Calculated properties

[PBE+D3(BJ)] monoclinic HfSnS2Se2 (No. 6), freestanding sheet, 1 layer: cleaving energy = 0.36 J m-2
[r²SCAN] orthorhombic RbScF4 (No. 36): cell volume per atom = 17.4 Å³/atom
[PET-OMAD-S (machine-learned potential)] tetragonal TiW2 (No. 139) (remark: without LO-TO splitting): highest-frequency Γ mode without LO–TO splitting = 249 cm^-1
[vdW-DF-cx] orthorhombic SrBeSi2 (No. 63): density = 3.49 g/cm³, DOS at E_F = 0.21 per eV per atom
[WC] rhombohedral NaYS2 (No. 166): G_VRH = 31.96 GPa, Hill-averaged Young's modulus = 78.46 GPa, stiffness matrix element C11 = 112.3 GPa, stiffness matrix element C12 = 28.56 GPa, stiffness matrix element C13 = 23.93 GPa
[PBEsol+DMFT at 600 K, paramagnetic] YMn3O6 (Pban), double counting: following, kelvin: 600: DMFT bandgap E_g in the PM phase = 1.7 eV, largest long-lived local moment of the paramagnet along a single axis from dynamical mean-field theory = 3.9 μ_B, largest single-axis instantaneous local moment from dynamical mean-field theory = 3.98 μ_B
[r²SCAN] orthorhombic MgCuAs (No. 62): bulk modulus B = 87 GPa
[r²SCAN] orthorhombic TaO(PO4) (No. 44): formation energy per atom = -2.78 eV atom⁻¹
[r²SCAN] tetragonal NaVAs (No. 129): net magnetic moment μ = 0.00 μ_B/atom
[r²SCAN] orthorhombic Ti2BeAlB (No. 38): intrinsic resistivity at 300 K = 21.3 μΩ·cm
[GGA-PBEsol] Al2PSb (P3m1), -1.5% biaxial strain in the (0001) plane: cell volume per atom = 24.0 Å³/atom
[HSE] YSiTe3 (R-3): calculated bandgap energy = 1.60 eV
[LDA] orthorhombic Y6B7F6 (No. 38), compare: mixture: band gap calculated within the local density approximation = 0.00 eV
[GGA-PBE] rhombohedral MoS2 (No. 160): cell volume per atom = 21.8 Å³/atom; vs measured: MoS2 (P63/mmc): volume = 17.86 Å³/atom (diffraction)
[GGA-PBE] parkerite-type Ni3Bi2Se2: density = 8.97 g/cm³, formation energy with respect to competing phases = -32 meV atom⁻¹, atomization energy per atom = 3.74 eV atom⁻¹, DOS at E_F = 0.38 per eV per atom; vs measured: density = 9.21 g/cm³ (Bi2Ni3S2 type (parkerite), single crystal, X-ray density, X-ray diffraction)
[PBEsol+DMFT at 600 K with a fixed double counting] YCo4In (F-43m), double counting: fixed, kelvin: 600: smaller of the magnetic-ion shares of the valence and conduction band edge states in DMFT, taken as 0 when no gap exists or a wide band sets it = 0.0 %
[VASP (PBEsol with hybrid band edges)] 10^16.5 cm⁻³ S-doped CuI from growth at 340 °C and anion share 0.75: log10 of the hole concentration in cm⁻³ = 19.11, acceptor ionisation energy = 0.327 eV, common logarithm of the compensating charge per cubic centimetre = 18.04, log10 concentration at the solubility limit (at./cm³) = 18.29, solute supersaturation Δμ = -0.110 eV
[r²SCAN] ZrPd2Zn (Fm-3m): cell volume per atom = 16.3 Å³/atom
[LDA] triclinic CuIn2Se3Br (No. 1), +1% uniaxial strain along [100]: calculated bandgap energy = 0.53 eV
[r²SCAN] rhombohedral Sr2InTaO6 (No. 148): density = 7.00 g/cm³, formation energy with respect to competing phases = 6 meV atom⁻¹, atomization energy per atom = 6.07 eV atom⁻¹
[HSE] tetragonal BaLa2ZnO5 (No. 140): calculated bandgap energy = 4.66 eV; vs measured: optical gap = 4.7 eV (roughly, from a Tauc plot for an indirect gap, at an unstated temperature, by diffuse reflectance, on a powder)
[r²SCAN] cubic CdF2, at 6 GPa: electron effective mass m* = 0.40 m_0; vs measured: CdF2 (Fm-3m) at ambient pressure: electron mass = 0.4 m_e
[r2SCAN+rVV10] tetragonal Cs2HgF4 (No. 139): cell volume per atom = 21.8 Å³/atom
[r2SCAN, for one domain at 0 K] LiBaBr3 (Ama2): abs(d_33) = 25.2 pC/N